Calculated properties

When Ar (Fm-3m) at ambient pressure is measured, the band gap is 14.15 eV.
Task: estimate the HSE06+D3 result for fcc Ar [Fm-3m] (at 8 GPa).
Answer: calculated E_gap 11.27 eV

Q: What does DFT-r2SCAN give for monoclinic Mg2ScHf3N6 [C2/m, monoclinic]?
A: The real part of the dielectric function at 633 nm is 3.1 and the imaginary part of the dielectric function at 633 nm is 0.39.

Q: What does DFT-r2SCAN give for tetragonal YbNi2B2C [I4/mmm, tetragonal]?
A: The density of states at the Fermi energy including spin-orbit interaction is 0.76 per eV per atom.

Task: estimate the r²SCAN with HSE06 band edges result for a vacancy on the O sublattice (VO) in monoclinic NaY(PO4)F [C2/m, monoclinic] (site 4i at 0.24 0 0.99, in the growth that favours it most).
Answer: formation energy for E_F in the middle of the band gap 1.09 eV